Computed values

When A15 Nb3Pt is calculated with r2SCAN, from the Fermi surface, the direction-averaged plasma frequency is 2.67 eV. When Li2PdH2 (I4/mmm) is calculated with DFT-PBEsol, the formation energy per atom is -0.46 eV per atom. We ran PBE+D4 on the neutral V_Cu defect in orthorhombic Cu-Al compound Cu2Al3 (Immm) (supercell size: 35 atoms, chemical potential limit: Al-rich) (remark: doubtful: it includes the strain energy of another functional's geometry) and found that its E_f is 0.66 eV. When monoclinic KTa2S4 (potassium tantalum sulfide) (P2/m) is calculated with r2SCAN+rVV10, the formation energy per atom is -1.27 eV per atom. We ran r2SCAN+rVV10 on orthorhombic Cs3LuAs2 (cesium lutetium arsenide) (Pccm) and found that its net magnetic moment μ is 0.00 Bohr magnetons per atom. We ran DFT-r2SCAN on cubic Tc-Ir-Al compound TcIrAl2 (Fm-3m) and found that its formation energy per atom is -0.70 eV per atom. We ran DFT (LDA) on cubic Ca-Zn compound CaZn (Pm-3m) and found that its computed energy gap is 0.00 eV. We ran DFT-PBEsol on cubic CuSSe (P213) and found that its atomic volume is 16.9 A^3/atom. We ran HSEsol on tetragonal ZrSnTe (zirconium tin telluride) (P4/nmm) and found that its formation energy per atom is -0.87 eV per atom. We ran SevenNet-l3i5 (machine-learned potential) on δ-AuSn (P63/mmc) and found that its frequency of the lowest Γ-point optical mode (negative values denote imaginary frequencies) is 38.44 cm^-1. We ran r2SCAN+rVV10 on monoclinic ThHfSe4 (thorium hafnium selenide) (P2/c) and found that its formation energy per atom is -1.68 eV per atom. We ran DFT-HSE06 on orthorhombic FLuO (Pnma) and found that its computed Eg (direct) is 7.57 eV. We ran DFT-PBEsol on GaAlP2 (P3m1) and found that its c33 is 180.5 GPa, its c44 is 38.58 GPa, its isotropic Poisson ratio (VRH) is 0.265, its HV (empirical estimate) is 7.215 GPa, its longitudinal acoustic velocity (polycrystalline average) is 6.783 km s⁻¹ and its polycrystalline shear wave velocity is 3.837 km s⁻¹. When rocksalt LaN (Fm-3m) is calculated with HSE06 with spin-orbit coupling, the computed energy gap is 0.61 eV. We ran DFT-r2SCAN on cubic Ca-Al compound CaAl3 (Pm-3m) (spin-unpolarized) and found that its shear modulus μ is 61 GPa and its E-modulus is 138 GPa. We ran r2SCAN+rVV10 on InO4V-V and found that its atomic volume is 10.9 A^3/atom. Experimentally, InO4V (Cmcm) has a volume of 13.53 Å³/atom (diffraction).